First-principles data

Crystal  Space group  Case  measured  Method  Remark  Result
InVO4-III  -  -  -  B3LYP  -  calculated least direct gap 4.97 eV
CaCoNiAs2  #119  -  -  DFT (r2SCAN)  -  states at the Fermi level per eV per atom of its element (Ca 3d) 0.20; states at the Fermi level per eV per atom of its element (Co 3d) 0.57; states at the Fermi level per eV per atom of its element (Ni 3d) 0.35; states at the Fermi level per eV per atom of its element (As 4s) 0.034; states at the Fermi level per eV per atom of its element (As 4p) 0.26
Be3HgZn2Te6  P3m1  -  -  DFT (r2SCAN)  -  lowest optical phonon at the zone centre (negative if imaginary) 21.85 cm⁻¹
Na2CaZrSi2O7F2  #14  phosphorus incorporated on the silicon sublattice (PSi), site 4e at 0.1 0.12 0.67, in the growth that favours it most  -  r2SCAN with HSE06 band edges  further charges may be stable  formation energy with Fermi level in mid gap -0.04 eV
MgBe2S3  #9  -  -  DFT (r2SCAN)  signs depend on the cell's orientation  piezoelectric stress coefficient (e11) 0.03 C/m²; piezoelectric stress coefficient (e12) -0.12 C/m²; piezoelectric stress coefficient (e13) 0.05 C/m²; piezoelectric stress coefficient (e15) 0.00 C/m²; piezoelectric stress coefficient (e24) -0.03 C/m²; piezoelectric stress coefficient (e26) -0.07 C/m²
Zr5S2Se8  #2  arsenic incorporated on the sulfur sublattice (AsS), 1 in 4  -  r2SCAN+D3(BJ)  -  substitution energy 2.68 eV
NaAm5Se8  #82  -  -  r2SCAN+rVV10  -  mean Bader charge (Na) 0.86 e; mean Bader charge (Am) 1.59 e; mean Bader charge (Se) -1.10 e
TaNi5Al4  #123  -  -  DFT (r2SCAN)  -  volume 12.2 Å³ per atom
In2HfS3  #11  -  -  HSE06 + spin-orbit coupling  -  undoped Seebeck coefficient (best conducting, 300 K) 199 μV/K; undoped Seebeck coefficient (best conducting, 600 K) 124 μV/K; undoped Seebeck coefficient (best conducting, 900 K) 93 μV/K; undoped Seebeck coefficient (second, 300 K) -270 μV/K; undoped Seebeck coefficient (second, 600 K) -205 μV/K; undoped Seebeck coefficient (second, 900 K) -188 μV/K
amorphous In65Sn35 oxide  -  -  -  r2SCAN+rVV10  a learned potential made the glass  density 6.733 g/cm³; Young's modulus 110.825 GPa; mean coordination of the cations 5.689; mean bond length 2.120 Å; formation energy -1.772 eV/atom
YCu2Al3  #191  -  -  DFT-PBEsol  -  volume 16.2 Å³ per atom
Co2Mn3S8  C2/m  -  -  DFT (r2SCAN)  -  elastic constant (C11) 156 GPa; elastic constant (C12) 39.7 GPa; elastic constant (C13) 23.1 GPa; elastic constant (C22) 164 GPa; elastic constant (C23) 24.3 GPa; elastic constant (C33) 62.8 GPa
BiHfIrO6  #163  -  -  hybrid DFT (HSE06)  -  calculated band gap 0.75 eV
CsPtS2  #63  -  -  r2SCAN+rVV10  -  distance to the next valence band of its spin 0.01 eV
NaRa2O6Br  Fm-3m  -  -  hybrid DFT (HSE06)  without LO-TO splitting  highest zone-center phonon 670 cm⁻¹
chalcopyrite ZnSnAs2  I-42d  -  volume 25.04 Å³/atom (diffraction)  DFT (LDA)  -  volume 24.3 Å³ per atom
Ba3SnP4  #62  -  -  r2SCAN+rVV10  -  elastic constant (C11) 71.2 GPa; elastic constant (C12) 27.2 GPa; elastic constant (C13) 14.8 GPa; elastic constant (C22) 80.7 GPa; elastic constant (C23) 22.2 GPa; elastic constant (C33) 73.4 GPa
TiNb5C5  C2/m  -  -  DFT (r2SCAN)  -  absorption of a small sphere in water (400 to 700 nm) 13 μm²/μm³; absorption of a small sphere in water (700 to 1350 nm) 5.1 μm²/μm³
a-ITO (Sn:In = 51:49)  -  -  -  r2SCAN+rVV10  a learned potential made the glass  Cahill-Pohl minimum thermal conductivity at 300 K 0.91 W/(m K); Cahill-Pohl minimum thermal conductivity at high temperature 1.0 W/(m K); longitudinal speed of sound 5.01 km/s; transverse speed of sound 2.54 km/s
Ti4WGe3(211) surface  #140  -  -  DFT (r2SCAN)  -  surface energy 2.12 J/m²
CrSbS  #198  -  -  DFT (r2SCAN)  -  highest phonon frequency 312 cm-1; highest longitudinal phonon frequency at gamma 312 cm-1; mean phonon frequency 199 cm-1; Debye temperature of the mean phonon frequency 381 K; widest phonon gap 43 cm-1; zero point energy 37.0 meV/atom
a-Ge–Se–S (7 at.% Ge, 68 at.% Se and 25 at.% S)  -  -  -  r2SCAN+rVV10  a learned potential made the glass  density 3.69 g/cm³
MnPt6Sb  #123  -  -  DFT (r2SCAN)  -  volume 15.8 Å³ per atom
rutile SnO2  P42/mnm  interstitial N  -  DD-RSH-CAM  further charges may be stable  transition level above valence band (0/-1) 3.88 eV; transition level below conduction band (0/-1) 0.27 eV